Computed values

[r2SCAN+U] monoclinic BaMn2O(PO4)2 (C2), at 600 K: lattice thermal conductivity = 1.5 W/(m K), isotopically pure lattice thermal conductivity = 1.5 W/(m K), lattice thermal conductivity in 100 nm grains = 1.4 W/(m K), lattice thermal diffusivity = 0.54 mm²/s, isochoric heat capacity = 2.73 MJ/(m³ K), heat capacity weighted anharmonic linewidth percent of frequency = 5.0
[r2SCAN meta-GGA] Ti2GaN (P63/mmc): electrons per atom (filled shells, N 2p) = 4.1, band centre from the Fermi level (filled shells, N 2p) = -5.66 eV
[r2SCAN meta-GGA] Ge13Si18P (Pm): electrons per atom (filled shells, Ge 4s) = 1.3, band centre from the Fermi level (filled shells, Ge 4s) = -10.14 eV, electrons per atom (filled shells, Ge 4p) = 2.8, band centre from the Fermi level (filled shells, Ge 4p) = -4.52 eV, electrons per atom (filled shells, Si 3p) = 2.7, band centre from the Fermi level (filled shells, Si 3p) = -4.78 eV
[HSE06 + spin-orbit coupling] BiTe2 (C2/m): undoped conductivity over relaxation time (third, 300 K) = 0.013 ×10¹⁸ per Ω m s, undoped conductivity over relaxation time (third, 600 K) = 0.17 ×10¹⁸ per Ω m s, undoped conductivity over relaxation time (third, 900 K) = 0.64 ×10¹⁸ per Ω m s
[r2SCAN+rVV10] CsKTlCl3 (P21/m): nearest neighbours (Tl–Cl) = 3.05 Å, nearest neighbours (K–Cl) = 3.11 Å, nearest neighbours (Cs–Cl) = 3.45 Å
[DFT (PBEsol)] orthorhombic intermetallic Hf2Sn (Cmmm), +1% biaxial strain in the (100) plane: lowest optical phonon at the zone centre (negative if imaginary) = 85.51 cm⁻¹
[r2SCAN meta-GGA] C49-TiSi2 on BAs(001): interface energy = 0.595 J/m²
[r2SCAN meta-GGA] tetragonal intermetallic SrCa2 (P4/nmm): mean Bader charge (Sr) = 0.47 e, mean Bader charge (Ca) = -0.23 e
[PET-MAD-S 1.6 (machine-learned potential)] orthorhombic ordered LaGe0.25Si0.75 (Pmm2), +1.5% biaxial strain in the (001) plane: energy relative to the unstrained cell = 4.377 meV/atom, mean in-plane stress, positive in tension = 1.789 GPa
[r2SCAN meta-GGA] tetragonal intermetallic Cu5Zn4Ga (P4/mmm): electrons per atom (filled shells, Ga 4p) = 2.8, band centre from the Fermi level (filled shells, Ga 4p) = -4.59 eV
[r2SCAN meta-GGA] rhombohedral nickel germanide Ni3Ge2 (R-3m) (remark: metallic, and in good metals electrons carry most of the heat): bulk over shear modulus = 2.19, longitudinal sound speed = 5.63 km/s, transverse sound speed = 3.00 km/s, mean sound speed = 3.35 km/s, Debye temperature = 425 K, minimum lattice thermal conductivity = 1.2 W/(m K)
[r2SCAN meta-GGA] chalcopyrite AgGaSe2: volume = 24.9 Å³ per atom [expt.: volume = 24.26 Å³/atom (diffraction)]